Calculated properties

cuprite cuprous oxide, -0.5% biaxial strain parallel to (001) | WC | cell volume per atom: 12.8 Å³/atom; vs measured: unstrained Cu2O (Pn-3m): volume 12.97 Å³/atom (diffraction)
orthorhombic Sb2WO6 (Aea2), -3% biaxial strain parallel to (001) | LDA | longest center-to-vertex distance in the W coordination polyhedron: 2.034 Å | out-of-plane strain ε_⊥ for the (001) orientation: 2.056 %